DFT results

* NiBSe3 in C2/m: r²SCAN+rVV10 S_vib(50 K) 10.5 J/(mol K), S_vib(100 K) 37.5 J/(mol K), S_vib(200 K) 90.5 J/(mol K), S_vib(298 K) 130.0 J/(mol K), S_vib(600 K) 209.0 J/(mol K), S_vib(1000 K) 270.5 J/(mol K)
* Cs3Na2LaBr9 in P-3m1: r²SCAN+rVV10 formation energy relative to the convex hull 86 meV per atom, cohesion energy 3.34 eV/atom, total density of states (TDOS) at EF 0.49 per eV per atom, bare electronic specific heat coefficient γ 17.5 mJ/(mol K²), mass density 3.92 g cm⁻³
* CaRh2GaP in I4mm: r2SCAN formation energy relative to the convex hull 0.0 meV per atom, cohesion energy 4.86 eV/atom, total density of states (TDOS) at EF 0.27 per eV per atom, bare electronic specific heat coefficient γ 3.20 mJ/(mol K²), mass density 6.81 g cm⁻³
* Nb4N5 in I4/m: r²SCAN, harmonic upper edge divided by lower edge of the lowest-frequency gap in the r2SCAN phonon spectrum (set to 1 without a gap) 1.19, zero-point vibrational energy (ZPVE) from the r2SCAN meta-GGA 69.9 meV per atom, vibrational entropy S_vib at 298 K (r2SCAN) 160.2 J/(mol K)
* Cd4Be3Si3O12Te in P-43n: r2SCAN S_vib(50 K) 44 J/(mol K), S_vib(100 K) 129 J/(mol K), S_vib(200 K) 290 J/(mol K), S_vib(298 K) 426 J/(mol K), S_vib(600 K) 741 J/(mol K), S_vib(1000 K) 1010 J/(mol K)
* Hf6NbRh5 in Immm: r2SCAN formation energy relative to the convex hull 30 meV per atom, cohesion energy 6.75 eV/atom, total density of states (TDOS) at EF 0.64 per eV per atom, bare electronic specific heat coefficient γ 18.2 mJ/(mol K²), mass density 13.32 g cm⁻³, spin-orbit-corrected formation energy per atom -0.771 eV/atom
* α-quartz-type AlPO4: r²SCAN, harmonic, at constant volume harmonic vibrational heat capacity at 298 K calculated with r2SCAN 90.0 J/(mol K) [expt.: heat capacity 93.18 J/(mol K) (298.15 K, low-temperature calorimetry)]
* LaPtSn2 in Cmcm: r2SCAN formation energy relative to the convex hull 0.0 meV per atom, cohesion energy 4.98 eV/atom, total density of states (TDOS) at EF 0.38 per eV per atom, bare electronic specific heat coefficient γ 3.60 mJ/(mol K²), mass density 9.54 g cm⁻³, spin-orbit-corrected formation energy per atom -0.935 eV/atom
* Mg3N2 in P63/mmc: r2SCAN S at 298.15 K 78.60 J/(mol K) [expt.: Mg3N2 (Ia-3): standard entropy 87.9 J/(mol K) (298 K)]
* Ba2Au6GeSb in C2/m: r2SCAN formation energy relative to the convex hull 122 meV per atom, cohesion energy 3.60 eV/atom, total density of states (TDOS) at EF 0.35 per eV per atom, bare electronic specific heat coefficient γ 8.1 mJ/(mol K²), mass density 10.64 g cm⁻³, spin-orbit-corrected formation energy per atom -0.493 eV/atom
* Au2Zn3Sn2 in P63/mmc: r2SCAN formation energy relative to the convex hull 60 meV per atom, cohesion energy 2.63 eV/atom, total density of states (TDOS) at EF 0.35 per eV per atom, bare electronic specific heat coefficient γ 5.81 mJ/(mol K²), mass density 9.93 g cm⁻³, spin-orbit-corrected formation energy per atom -0.106 eV/atom
* Ti3Co2NiCuIn in Pmm2, double counting: fixed, bands: r2scan, kelvin: 600: r²SCAN+DMFT at 600 K with a fixed double counting magnetic-ion contribution to the states at the poorer edge of the DMFT gap (0 if there is no gap or a wide band sets it) 0.00 %, electronic heat capacity coefficient by DMFT 28.0 mJ/(mol K²)
* CuNbSe3 in R-3: PBEsol+DMFT γel 3.500 mJ/(mol K²)
* Ti6PtAl2 in P-62m, on the lattice of Hf6PtAl2: PBEsol+DMFT γel 32.796 mJ/(mol K²)
* BaLa2MgRu in P4/mmm: r2SCAN formation energy relative to the convex hull 65 meV per atom, cohesion energy 3.74 eV/atom, total density of states (TDOS) at EF 0.70 per eV per atom, bare electronic specific heat coefficient γ 8.30 mJ/(mol K²), mass density 5.31 g cm⁻³
* Al2SbAs in I-42d: r²SCAN+rVV10 constant-volume heat capacity at 50 K 24.8 J/(mol K), constant-volume heat capacity at 100 K 50.4 J/(mol K), constant-volume heat capacity at 200 K 79.2 J/(mol K), constant-volume heat capacity at 298 K 89.2 J/(mol K), constant-volume heat capacity at 600 K 96.8 J/(mol K), constant-volume heat capacity at 1000 K 98.8 J/(mol K)